Calculated properties

TbFeO3 in Pnma, orthorhombic; HSEsol; static dielectric constant ε0 24.0 [experiment: static permittivity 20.5 (orthorhombic perovskite, single crystal, along a, 300 K, infrared reflectivity fit)]
CsPmCdTe3 in Cmcm, orthorhombic; r2SCAN+rVV10; Cd–Te nearest-neighbor distance 2.80 Å; Pm–Te nearest-neighbor distance 3.18 Å; Cs–Te nearest-neighbor distance 3.81 Å
Zr2Zn3Al in Fmmm; DFT-r2SCAN; N(EF) 0.44 per eV per atom
ZrNbTe4 in C2/m; r2SCAN+rVV10; spectral position of the reflectivity minimum 440 nm; dip reflectivity R_dip 30 %
NiGe in P213; DFT-r2SCAN; cell length a 4.671 Å; theoretical density 8.560 g/cc; mean NN distance 2.428 Å; minimum distance from Ni to any other atom 2.428 Å
Ba2CaLaSb2 in P-4m2; PET-MAD-S 1.6 (machine-learned potential); lowest ω_opt(Γ) (< 0 if imaginary) 55.41 1/cm
KPt3In5Ga in Pmmn; r2SCAN+rVV10; V/N 23.7 Å³ per atom
Ba3SrSi8O8N8 in P1, triclinic; DFT-HSE06; optical permittivity ε_opt 3.34; optical index n 1.83; birefringence Δn 0.060; R (below Eg) 0.086; electronic polarizability volume 39.6 Å³ per formula unit
Fe(NH3)2PO4 in P21/c; r2SCAN+U; K0 58 GPa
TlWSbO6 in Ima2, orthorhombic, 121Sb Mössbauer spectrum; DFT-r2SCAN; chemical isomer shift of antimony with respect to InSb 8.83 mm/s; electric quadrupole interaction parameter eQV_zz for antimony 1.93 mm/s; electric field gradient Vzz at Sb -4.41 ×10²¹ V/m²; quadrupole asymmetry parameter for antimony 0.42
ZrRhSi in Pnma, orthorhombic; DFT-r2SCAN; free-carrier plasma energy without interband screening 3.01 eV; smallest principal Drude plasma energy ħω_p 2.51 eV; energy of the lowest plasmon mode 19.55 eV; opaque-surface solar absorptance α_sol 48 %; fraction of daylight transmitted by a 10-nm-thick film 24 %; energy width ΔE of the hyperbolic window 0.00 eV
Zr8ON2 in C2/m, monoclinic, V_N^0 defect, N-rich conditions; DFT-r2SCAN; formation energy 4.50 eV
NaCrVSe4 in Pm, monoclinic; r2SCAN + spin-orbit coupling; V orbital magnetic moment (spin quantization axis along b) -0.026 μB
CoNiZnAl in P4mm, tetragonal; DFT-r2SCAN; electric field gradient Vzz at Al 0.03 ×10²¹ V/m²
SrFe2Se6 in P-31m, trigonal; optB86b-vdW+SOC; near-Fermi-level density of states (DOS, window half-width ≈ 0.2 eV) 0.787 states/eV per atom; maximum site-projected spin moment 0.835 μB; largest single-atom μ_orb (magnitude) 0.064 μB
In2GaAsSb2 in P-4m2, tetragonal, pressurized to 6 GPa; DFT-HSE06; theoretical VBM–CBM gap 0.69 eV
Sr2CuSi in R3m, rhombohedral; r2SCAN+rVV10; electric field gradient Vzz at Cu 8.27 ×10²¹ V/m²; quadrupole asymmetry parameter for copper 0.00; abs(CQ) for Cu 44.0 MHz; position of the highest-frequency peak in the copper NQR spectrum 22.0 MHz; electric field gradient Vzz at Si -0.16 ×10²¹ V/m²; quadrupole asymmetry parameter for silicon 0.00
AcCoPH in P4/nmm, tetragonal; DFT-r2SCAN; formation enthalpy -0.91 eV/atom
Cs3KS4 in Immm, orthorhombic; r2SCAN+rVV10 shifted to the HSE06 gap; refractive index in the long-wavelength limit 1.83; optical permittivity ε_opt 3.36; n(589 nm) 1.90; static electronic birefringence 0.193; birefringence Δn at 589 nm 0.221; energy at which direct absorption first reaches 1 per micrometre 2.80 eV
RhZn6 in Cmmm; DFT-r2SCAN; reflectivity at 450 nm 52 %; reflectivity at 550 nm 49 %; reflectivity at 633 nm 51 %; reflectivity at 650 nm 52 %
Na3GaRh2O6 in C2/m, monoclinic; DFT-r2SCAN; n(Ga 4s) per atom summed over filled states 0.6; Ga 4s-band center vs. VBM (occupied states) -6.18 eV; n(Ga 4p) per atom summed over filled states 0.7; Ga 4p-band center vs. VBM (occupied states) -5.21 eV; n(Rh 4d) per atom summed over filled states 7.4; Rh 4d-band center vs. VBM (occupied states) -2.05 eV
SrCaAg in I4mm, tetragonal, (1 0 0) face, 9.5 Å slab; DFT-r2SCAN; near-Fermi-level density of states (DOS, window half-width ≈ 0.2 eV) 0.822 states/eV per atom
SnS2 in P21, monoclinic; DFT-r2SCAN; theoretical VBM–CBM gap 1.90 eV [experiment: SnS2 (P-3m1): band gap 2.28 eV (single crystal, p-type, halogen-free vapor transport, 5% excess sulfur)]
kesterite Ag2FeSnS4; DFT-HSE06; theoretical VBM–CBM gap 1.66 eV
C23H12OS2 in C2; r2SCAN+rVV10; C–H nearest-neighbor distance 1.08 Å; C–O nearest-neighbor distance 1.21 Å; distance between nearest carbon atoms 1.37 Å; C–S nearest-neighbor distance 1.70 Å
CuInTeS in Cc, at 300 K; r2SCAN+rVV10; a-axis phonon thermal conductivity κph 5.9 W m⁻¹ K⁻¹; lattice thermal conductivity along the b axis 5.3 W m⁻¹ K⁻¹; κ_lat (c axis) 6.3 W m⁻¹ K⁻¹
CsZnNpTe3 in Cmcm, orthorhombic; r2SCAN+rVV10; electric field gradient Vzz at Cs 2.54 ×10²¹ V/m²; quadrupole asymmetry parameter for cesium 0.59; abs(CQ) for Cs 0.211 MHz; position of the highest-frequency peak in the cesium NQR spectrum 0.044 MHz; electric field gradient Vzz at Zn -3.19 ×10²¹ V/m²; quadrupole asymmetry parameter for zinc 0.44
TaMnFe2C in P4/mmm, tetragonal; DFT-r2SCAN; Mn-projected spin moment magnitude from a calculation with spin-orbit coupling 1.04 μB; Fe-projected spin moment magnitude from a calculation with spin-orbit coupling 1.73 μB
tetragonal hafnium oxide (100) with an orthorhombic yttrium fluoride (010) overlayer; r2SCAN+rVV10; work per unit area to separate the interface into two free surfaces 1.28 J m-2; smallest cross-interface atomic separation 2.05 Å; dipole-induced potential shift at the interface 1.21 eV
KSbP2S6 in P21, monoclinic; DFT-HSE06; theoretical smallest direct gap 3.17 eV; bandgap calculated with spin–orbit coupling (SOC) 3.09 eV; theoretical lowest direct energy gap with spin–orbit effects 3.13 eV [experiment: optical gap 2.9 eV (give or take 0.1, at room temperature, by diffuse reflectance, on a powder), band gap 2.9 eV (powder, 295 K, UV-vis diffuse reflectance)]
double perovskite Sr2AlNbO6, V_Nb defect; r2SCAN with HSE06 band edges; (0/−1) charge transition level above the VBM 1.49 eV; (0/−1) charge transition level below the CBM 3.03 eV
Y5GaTe4 in I4/m, tetragonal; r2SCAN+rVV10, for the best-conducting or the mean polarisation (remark: above a zero of ε1 at 1.05 eV that is too damped to count); energy of the lowest-lying plasmon mode for the most conducting or the mean polarization 15.67 eV